Calculated properties

hybrid DFT (HSE06) gives La₂AgAs₂O [C2/m, no. 12] (+0.8% uniaxial strain along [001]) a lattice constant a of 15.45 Å, a b-axis lattice constant of 4.374 Å, a length of lattice vector c of 11.12 Å, a density of 6.802 g cm⁻³, an average nearest-neighbor distance ⟨d_NN⟩ of 2.485 Å and a d_min(La–first shell) of 2.372 Å.
r²SCAN+DMFT at 600 K with a fixed double counting gives CoMnN₂ [R3m, no. 160] (double counting: fixed, bands: r2scan, kelvin: 600) a magnetic-ion contribution to the states at the poorer edge of the DMFT gap (0 if there is no gap or a wide band sets it) of 0.00 %.
DFT (r2SCAN) gives SrGd₂O₄ (0 0 1) [Pnma, no. 62] (top layer O, then O and Sr) an E_surf of 0.9 J m⁻².
r²SCAN with HSE06 band edges gives a phosphorus self-interstitial in GaP an ε(0/-) − E_v of 1.34 eV and an E_c − ε(0/-) of 0.93 eV.
DFT (r2SCAN) gives TiNiCuIn [F-43m] a lattice constant a of 6.126 Å, a density of 8.231 g cm⁻³ and an average nearest-neighbor distance ⟨d_NN⟩ of 2.653 Å.
DFT-PBEsol gives CaInAsSe [R3m, no. 160] a cell volume per atom of 31 Å3/atom.
DFT (r2SCAN) predicts that a-ZrO₂ with an Y overlayer (remark: a learned potential made the glass) has a vacuum work function of the separated metal slab of 3.136 eV.
DFT (r2SCAN) gives WNi₂Zn [P4/mmm, no. 123] a ρ × λ (worst axis) of 11.6 ×10⁻¹⁶ Ω m².
r²SCAN+U gives LaYTi₂O₆ [Pmc2₁, no. 26] an EFG V_zz (La) of -10.5 ×10²¹ V/m², an EFG asymmetry parameter η at the La site of 0.58, a modulus of the lanthanum nuclear quadrupole coupling e²Qq/h of 52.1 MHz, a highest-frequency La NQR line of 10.8 MHz, an EFG V_zz (Y) of -6.09 ×10²¹ V/m² and an EFG asymmetry parameter η at the Y site of 0.44.
DD-r²SCANH gives Li₂RaGeSe₄ [I4̄2m, no. 121] (-0.8% uniaxial strain along [100]) a calculated minimum direct band gap of 2.946 eV.
r²SCAN with spin–orbit coupling gives CrNi₉Cu₂ [P4/mmm, no. 123] a magnetic anisotropy constant K of 0.094 MJ/m³, an anisotropy field of 0.39 T, a magnetic hardness parameter κ of 0.57, a theoretical maximum energy product of 73 kJ/m³ and a spin magnetisation of 0.60 T.
r²SCAN with HSE06 band edges predicts that YB₁₂ on top of Si(111) (remark: this method failed its lab check) has a Schottky barrier to the conduction band of 0.24 eV and a Schottky barrier to the valence band of 0.87 eV.
r²SCAN+rVV10 with HSE06 band edges predicts that R-3 Ba2BiSbO6(11-20) on F-43m BAs(110) has a VBO (Ba₂BiSbO₆ − BAs) of -1.20 eV and a CBO (Ba₂BiSbO₆ − BAs) of -0.256 eV.
DFT (r2SCAN) predicts that CaZnGa2 [Cmcm] has an ε_2 at 3 eV excluding the intraband (Drude) term of 19 and an ε_2 at 5 eV excluding the intraband (Drude) term of 4.6.
the Boltzmann equation for a metal (r²SCAN, scaled by Ziman's formula, with PBEsol's spin-orbit correction) predicts that Y₂Bi₂Te [P4/nmm, no. 129] (spin-orbit: if heavy) has a ρ_ph(77 K) from Ziman's formula (r2SCAN, with any SOC correction) of 7.37 μΩ cm.
r²SCAN shifted to the HSE06 gap predicts that YAgO2 [P63/mmc] has an optical absorption edge at 1 μm⁻¹ (direct transitions only) of 4.70 eV, a calculated offset of the absorption onset above the band gap of 0.85 eV, an optical absorption edge at 10 μm⁻¹ (direct transitions only) of 4.76 eV, an α_dir(589 nm) of 0.00 per μm and an ideal PCE at 0.5 μm absorber thickness (direct transitions only) of 0.0 %.
r²SCAN with spin–orbit coupling predicts that CuH [P6₃mc, no. 186] (remark: The undoped crystal's own electrons and holes change the coefficient by 10 μV/K or more up to 10¹⁸ per cm³ at 600 K and up to 10¹⁹ at 900 K, and the second set's often at heavier doping and lower temperature too. Those values hang on the gap, and on giving electrons and holes the same relaxation time. r2SCAN usually makes a gap too narrow. HSE06 gives these bands a gap of 1.46 eV) has a n_i(600 K) of 1e+17 cm^-3 and a n_i(900 K) of 1.9e+18 cm^-3.
r²SCAN with HSE06 band edges predicts that a-HfSiO₄ with a crystalline W₃Sc overlayer, with 4.5 O/nm² at the interface (remark: a learned potential made the glass; doubtful) has a Schottky barrier to the valence band of 4.548 eV.
vdW-DF-cx gives YGa₂ [C2/m, no. 12] an average DOS within approximately ±0.4 eV of the Fermi level of 0.474 states/eV per atom.
DFT (r2SCAN) predicts that Ag₆Au₃In₂ [C2/m, no. 12] has a second-order elastic constant C11 of 142 GPa, a second-order elastic constant C12 of 101 GPa, a second-order elastic constant C13 of 82.5 GPa, a second-order elastic constant C22 of 126 GPa, a second-order elastic constant C23 of 97.7 GPa and a second-order elastic constant C33 of 141 GPa.
r²SCAN+rVV10 predicts that Sr₂Sb₂Te [I4/mmm, no. 139] has an ε_2 at 3 eV excluding the intraband (Drude) term of 3.9 and an ε_2 at 5 eV excluding the intraband (Drude) term of 10.
DFT-PBEsol gives W₂Ru₃Al₃ [Amm2, no. 38] a cell volume per atom of 14 Å3/atom.
DFT (LDA) gives anhydrite (CaSO₄) [Cmcm, no. 63] (+1.6% uniaxial strain along [100]) a cell volume per atom of 12 Å3/atom. As measured, unstrained CaSO4 (Cmcm) has a volume of 12.72 Å³/atom (diffraction).
PBEsol+SOC gives hexagonal NbB₂ a lowest Γ-point phonon frequency excluding acoustic modes (imaginary reported as negative) of 435.4 cm-1.
evGW0@r²SCAN predicts that Y₃ScO₆ [R3̄, no. 148] has a calculated electronic band gap of 6.5 eV.
DFT-PBEsol predicts that SrNi2As [R-3m] has a density of 6.36 g cm⁻³, a decomposition energy ΔE_d (compound minus competing phases) of 104 meV/atom and a total density of states (TDOS) at E_F of 0.60 per eV per atom.
DFT (r2SCAN) predicts that LaPtAlN [P4/nmm, no. 129] has an ε_1 at 633 nm of 1.6 and an imaginary dielectric function ε_2(633 nm) of 4.7.
DFT (r2SCAN) gives Pd₇Al₂Si₂ [Imm2, no. 44] a Fermi-level DOS projected onto Pd 4d orbitals (per eV per Pd atom) of 0.13, a Fermi-level DOS projected onto Al 3p orbitals (per eV per Al atom) of 0.26 and a Fermi-level DOS projected onto Si 3p orbitals (per eV per Si atom) of 0.28.
hybrid DFT (HSE06) gives a silicon vacancy neighboring substitutional phosphorus on the silicon site in 3C-SiC (remark: P_Si–v_Si(+1) can rearrange into a lower defect; P_Si–v_Si can rearrange into a lower defect; v_Si can rearrange into a lower defect) a binding energy of the complex (positive if bound) for (P_Si–V_Si)⁺ formed from P_Si⁺ + V_Si⁰ of 0.09 eV.
r²SCAN+rVV10 with HSE06 band edges predicts that a B1 KF(100)/cubic Si(100) junction, coincidence cell 3 has a VBO (KF − Si) of -4.90 eV and a CBO (KF − Si) of 2.38 eV.
DFT (r2SCAN) predicts that substitutional nitrogen on the oxygen site neighboring substitutional fluorine on the oxygen site in MgO (remark: F_O–N_O(+4) may not be converged) has a binding energy of the complex (positive if bound) for (F_O–N_O)⁴⁺ formed from F_O⁺ + N_O³⁺ of -0.82 eV.
DFT (r2SCAN) gives YRhGeO₅ (1 0 0) [Pbam, no. 55] an E_surf of 1.7 J m⁻².